Computed values

We ran PBEsol+DMFT on NiVO4 (space group P2/c) (-1.5% uniaxial strain along [010]) and found that its theoretical Eg is 0.00 eV. We ran HSE06 on RbLi₂SbBr₆ (space group R3̄) ((0001)-plane biaxial strain: +1.6%) and found that its theoretical Eg is 3.66 eV. When Co₈Pt (space group I4/mmm) (using the Co₈Ni cell parameters) is calculated with HSE06, the theoretical Eg is 0.00 eV. When Ti₂NiPdGe₂ (space group Pm) is calculated with HSE06, the theoretical Eg is 0.57 eV. When YMnC₂ (space group Cmcm) (moments aligned ↑↑↓↓) is calculated with HSE06, the theoretical Eg is 0.00 eV. We ran HSE06 on BaZnNiF₇ (space group P2₁/c) and found that its theoretical Eg is 2.94 eV. When Ba₄Ta₂WO₁₂ (space group R3m) is calculated with HSE06, the theoretical Eg is 4.35 eV. We ran r²SCAN+D4+SOC on InGa₃As₄ (space group I4̄2m) and found that its theoretical Eg is 0.61 eV. In the lab, In0.25Ga0.75As (alloy, F-43m) shows a band gap of 1.18 eV (film, strained on GaAs, optical measurement). We ran HSE06 on SrMg₇O₈ (space group P3m1) and found that its theoretical Eg is 4.53 eV. When YAgSi (space group P6̄2m) is calculated with HSE06, the theoretical Eg is 0.00 eV. We ran HSE06 on BaSr5S6 (space group C2/m) and found that its theoretical Eg is 3.36 eV. We ran HSE06+D3(BJ) on Hf₂VS₂Se₄ (space group P3̄m1) (+1.6% uniaxial deformation along [0001]) (remark: doubtful) and found that its theoretical Eg is 0.49 eV. When wurtzite CdO (+2% strain along [11̄00], no Poisson relaxation) is calculated with vdW-DF, the theoretical Eg is 0.00 eV. Experimentally, unstrained CdO (Fm-3m) has an optical gap of 2.5 eV (direct). When YCuGa2Al (space group I-4m2) is calculated with r2SCAN, the theoretical Eg is 0.00 eV. We ran HSE06 on KPaTeO₆ (space group P3̄1c) and found that its theoretical Eg is 4.53 eV. We ran HSE06 on C₃H₁₂N₁₂O₂ (space group P1̄) and found that its theoretical Eg is 4.45 eV. When CsHTe (space group P21/m) (at 0.5 GPa) is calculated with DD-r²SCANH, the theoretical Eg is 3.79 eV. When In8BiSb (space group P-3m1) (1 + 1 superlattice) is calculated with rSCAN, the theoretical Eg is 0.00 eV. We ran HSE06 on rhombohedral LaGaO3 (space group R-3c) and found that its theoretical Eg is 5.47 eV. Experimentally, LaGaO3 (Pnma) has a band gap of 4.4 eV. We ran r2SCAN on Ca₂ZnGe (space group Fm3̄m) (using the Ca₂ZnSn cell parameters) (remark: doubtful: so small a gap may close between the k-points) and found that its theoretical Eg is 0.02 eV. We ran r2SCAN on Co₂FeAl (space group Fm3̄m) ((110)-plane biaxial strain: +0.8%) and found that its theoretical Eg is 0.00 eV. We ran HSEsol on the (100) facet of Mg₂CdSe₂Te (space group Cmc2₁) (19.6 Å slab) and found that its theoretical Eg is 2.88 eV. When W₂TiSiC₄ (space group P3m1) is calculated with HISS, the theoretical Eg is 0.00 eV. We ran PBEsol on monoclinic AlNbO₄ (space group C2/m) and found that its theoretical Eg is 3.57 eV. We ran r2SCAN on NaBa₄Ga₂B₈O₁₈Br₃ (space group P4₂nm) and found that its theoretical Eg is 4.13 eV. We ran HISS on the (112̄0) facet of ZrTa₃Al₂C₂ (space group P3m1) (6.2 Å slab) and found that its theoretical Eg is 0.00 eV. When Sc₃GaP₄ (space group Pm) is calculated with r2SCAN, the theoretical Eg is 0.00 eV. When TiTe (space group P63/mmc) is calculated with HSE06, the theoretical Eg is 0.00 eV. We ran r²SCAN+rVV10 on Ca₂I₃Cl (space group C2/m) and found that its theoretical Eg is 4.10 eV. When MoZr2N (space group Immm) is calculated with LDA, the theoretical Eg is 0.00 eV. When perovskite GdScO₃ (at the r²SCAN equilibrium geometry) is calculated with HISS, the theoretical Eg is 7.12 eV. When the (100) surface of UCuSb2 (space group P4/nmm) (8.6 Å film) is calculated with r2SCAN, the theoretical Eg is 0.00 eV.